Simulation summary

CuK2F5 in P4/mmm | r²SCAN | effective hole mass parallel to the ab plane: 32 mₑ
Na2CaZnBi2 in Pmc21 | r2SCAN+rVV10 | optical reflectivity R at 450 nm: 48 % | optical reflectivity R at 550 nm: 45 % | optical reflectivity R at 633 nm: 43 % | optical reflectivity R at 650 nm: 43 %
gamma-copper pyrovanadate | r²SCAN | largest local spin moment inside an integration sphere: 0.66 Bohr magnetons; vs experiment: Cu2V2O7 (Fdd2): ordered moment 0.84 μB (for Cu, 5 K, neutron powder diffraction)
ZnCaSrSbP in Cmc2_1, conduction electrons | r2SCAN + SOC (remark: The undoped crystal's own electrons and holes change the coefficient by 10 μV/K or more up to 10¹⁹ per cm³ at 600 K and up to 10¹⁹ at 900 K, and the second set's often at heavier doping and lower temperature too. Those values, of which some even have their sign reversed, hang on the gap, and on giving electrons and holes the same relaxation time. r2SCAN usually makes a gap too narrow. HSE06 gives these bands a gap of 0.61 eV) | thermoelectric power at 900 K and a carrier density of 1e+18 cm⁻³: 86 μV/K | thermoelectric power at 900 K and a carrier density of 1e+19 cm⁻³: -84 μV/K | thermoelectric power at 900 K and a carrier density of 1e+20 cm⁻³: -209 μV/K | thermoelectric power at 900 K and a carrier density of 1e+21 cm⁻³: -63 μV/K
NiHfGe in F-43m | r²SCAN | energy above the hull (EAH): 0.0 meV atom⁻¹ | cohesion energy: 5.77 eV atom⁻¹ | density: 10.45 g/cm^3 | spin-orbit-corrected formation energy per atom: -0.801 eV atom⁻¹
Ti2Mg3O7 in Cmc2_1, at 300 K | r²SCAN | lattice thermal conductivity (k_L): 3.8 W/mK | κ_L (isotopically pure): 3.8 W/mK | lattice thermal conductivity including grain-boundary scattering (100 nm grains): 3.1 W/mK | thermal diffusivity of the lattice: 1.2 mm²/s | ρc_v: 3.07 MJ/(m³ K) | heat-capacity-weighted mean anharmonic linewidth relative to frequency (%): 3.2
TiHf3N4 in Pm-3m, neutral nitrogen vacancy, site 3d at 0.5 0 0, N-rich | r²SCAN | unrelaxed defect formation energy: 3.45 eV | change in net magnetic moment: 0.0 Bohr magnetons
zinc phosphorus triselenide in R-3, at 300 K | r2SCAN+rVV10 | phonon thermal conductivity along the a axis: 1.2 W/mK | κ_L along b: 1.2 W/mK | κ_L,c: 0.66 W/mK